Mg2InPN4 (Pmn21) by r²SCAN => Fröhlich coupling constant α for electrons 0.742, e⁻ polaron binding energy 64 meV, polaron-renormalized electron effective mass 0.34 m_0, mean longitudinal optical phonon energy 85 meV
tetragonal PdHg (110) on rhombohedral Sb2Te2Se (0001) by r2SCAN+rVV10 (remark: this method failed a lab check: work of separation) => ideal work of separation 0.81 J/m²
monoclinic HfO2, W-vacancy pair (W_Hf–V_Hf) by r²SCAN (remark: W_Hf–v_Hf can rearrange into a lower defect) => transition level ε(-3/-2) measured from the VBM 3.31 eV
orthorhombic BaAu2NbS4 (I222) by r²SCAN => largest local moment 0.50 Bohr magnetons, μ_0M_s 0.00 T, energy of the lowest non-ferromagnetic order relative to the ferromagnetic state -39 meV per magnetic atom
hexagonal Ba3CrS5 (P6_3/mcm) by r2SCAN+rVV10 => Bader partial charge averaged over Ba sites 1.45 e, Bader partial charge averaged over Cr sites 1.39 e, Bader partial charge averaged over S sites -1.15 e
FePtAu2 (P4mm) by r²SCAN => shear modulus 39.4 GPa, Young's modulus 110 GPa, Poisson's coefficient ν 0.39, mass per unit volume 17 g/cm^3, bulk modulus −V(∂P/∂V) 173 GPa, universal anisotropic index 0.48
CuAuAl2Se4 (I-4) by LDA (remark: doubtful: it includes the strain energy of another functional's geometry) => mixing enthalpy with respect to I-42d CuAlSe2 and I-42d AuAlSe2 2.620 meV atom⁻¹
tetragonal CdZnTe2 (100) [zincblende (110)] covered by hexagonal TaSi2 (10-11) by r2SCAN+rVV10 with HSE06 band edges (remark: this method failed a lab check: a barrier's change between two metals on one substrate) => Schottky barrier to the conduction band 0.47 eV, Schottky barrier to the valence band 1.06 eV
AgInSeS (Cc), electrons by r2SCAN with spin–orbit coupling (remark: The undoped crystal's own electrons and holes change the coefficient by 10 μV/K or more up to 10¹⁸ per cm³ at 900 K, and the second set's often at heavier doping and lower temperature too. Those values hang on the gap, and on giving electrons and holes the same relaxation time. r2SCAN usually makes a gap too narrow. HSE06 gives these bands a gap of 1.22 eV) => Seebeck coefficient (1e+18 cm⁻³ doping, 900 K) -320 uV/K, Seebeck coefficient (1e+19 cm⁻³ doping, 900 K) -186 uV/K, Seebeck coefficient (1e+20 cm⁻³ doping, 900 K) -70 uV/K
hexagonal MoS2 (0001)/B2 TlCl (110) heterostructure, coincidence cell 3 by r2SCAN+rVV10 with HSE06 band edges => valence band offset Ev(MoS2) − Ev(TlCl) 0.324 eV, conduction band offset Ec(MoS2) − Ec(TlCl) -0.495 eV
BaSn2O3 (C2) by r²SCAN (remark: signs depend on the cell's orientation) => electronic EO coefficient r22^el 1.19 pm/V, electronic EO coefficient r41^el 0.47 pm/V, electronic EO coefficient r12^el 0.01 pm/V, electronic EO coefficient r61^el 0.02 pm/V, electronic EO coefficient r32^el 0.39 pm/V, electronic EO coefficient r63^el 0.48 pm/V
MnIrPtAl (I-4m2) by r2SCAN with spin–orbit coupling => magneto-crystalline anisotropy energy density K_MCA 7.18 MJ/m³, MAE 2.5 meV per magnetic atom
fluorite-type FeSi2 by AM05 => lowest optical-branch frequency at the BZ center (negative for an imaginary mode) 317.8 cm⁻¹
tetragonal MgIn2GeN4 (I-42m), at 600 K by r²SCAN => single-grain lattice thermal conductivity κl (a axis, 100 nm grain) 13 W m-1 K-1, lattice thermal conductivity along the b axis within a single 100 nm grain 13 W m-1 K-1, κL along c in a single 100 nm grain 11 W m-1 K-1
CsK4GaO4 (Pbca) by HSE06 => theoretical band gap 3.87 eV
trigonal MnSb2O6 (P321) by r2SCAN+U (remark: the magnetic order is undecided) => magnetization M 0.19 μ_B/atom; vs lab value: saturation moment per atom = 0.5444 μB (trigonal chiral layered, powder, in a saturating field, 2.4 K, pulsed-field magnetisation)
tetragonal MnCoPt2 (P4/mmm) by r2SCAN with spin–orbit coupling => μ_orb of Co (spins ∥ [110]) 0.056 Bohr magnetons, orbital magnetic moment of cobalt with spins along c 0.081 Bohr magnetons
orthorhombic HgZn2S2Te (Imm2) by PBEsol => K0 61 GPa
Tl31Bi(P2O7)8 (Cm) by r²SCAN => mass per unit volume 7.28 g/cm^3, energy relative to the most stable decomposition products 27 meV atom⁻¹, E_coh per atom 4.46 eV per atom
double perovskite La2MnCrO6 by r2SCAN+U => energy above the convex hull 26 meV atom⁻¹, mass per unit volume 6.64 g/cm^3
orthorhombic CaLaCuSi3 (Fmmm) by r²SCAN => wavelength of the dip in reflectivity 470 nm, dip reflectance 41 %
tetragonal Ca2GaAl (P4/mmm) by r²SCAN => atomic volume 24.9 Å³ per atom
TiNbGe (I4/mmm) by r²SCAN => absorption cross section per unit volume of a small sphere in water from 400 to 700 nm 15 μm²/μm³, absorption cross section per unit volume of a small sphere in water from 700 to 1350 nm 4.4 μm²/μm³
orthorhombic CaNi2O4 (Pbcm) by HSE06 => largest absolute integrated magnetization in any Ni atomic sphere 0.94 Bohr magnetons
orthorhombic HoCoSi (Pnma) by r²SCAN => formation energy from the elements -0.70 eV per atom
C11H12CoN2O4 (P-1) by r2SCAN+rVV10 shifted to the HSE06 gap => static index of refraction (electronic only) 1.66, clamped-ion dielectric permittivity ε(∞) 2.76, RI at 589 nm 1.68, birefringence in the long-wavelength limit 0.093, optical anisotropy Δn (589 nm) 0.102, Abbe coefficient 47
orthorhombic Hg4AsI5 (Cmce) by r2SCAN+rVV10 shifted to the HSE06 gap => static index of refraction (electronic only) 2.57, clamped-ion dielectric permittivity ε(∞) 6.60, RI at 589 nm 2.90, birefringence in the long-wavelength limit 0.104, optical anisotropy Δn (589 nm) 0.168, photon energy at which the direct absorption coefficient reaches 1 μm⁻¹ 2.33 eV
orthorhombic Ba3Ti2O7 (Fmm2) by r²SCAN => atomic volume 14.4 Å³ per atom
cubic Li2CdSn (F-43m), n-type conduction by r2SCAN with spin–orbit coupling (remark: The undoped crystal's own electrons and holes change the coefficient by 10 μV/K or more up to 10²⁰ per cm³ at 300 K, up to 10²⁰ at 600 K and up to 10²¹ at 900 K, and the second set's often at heavier doping and lower temperature too. Those values, of which some even have their sign reversed, hang on the overlap, and on giving electrons and holes the same relaxation time. r2SCAN can close a real gap. HSE06 gives these bands no gap) => Seebeck coefficient (1e+18 cm⁻³ doping, 600 K) 33 uV/K, Seebeck coefficient (1e+19 cm⁻³ doping, 600 K) 29 uV/K, Seebeck coefficient (1e+20 cm⁻³ doping, 600 K) -11 uV/K, Seebeck coefficient (1e+21 cm⁻³ doping, 600 K) -110 uV/K
FeB2 (Pnma) by r²SCAN => K0 327 GPa
orthorhombic K2TeO4 (Fddd) by r²SCAN => formation energy from the elements -1.52 eV per atom
monoclinic CsTeSe3 (P2_1/c), F atom occupying a Se lattice site (F_Se), site 4e at 0.12 0.6 0.47, in the growth that favours it most by r2SCAN+rVV10 with HSE06 band edges (remark: further charges may be stable) => formation energy with the Fermi level at midgap 0.94 eV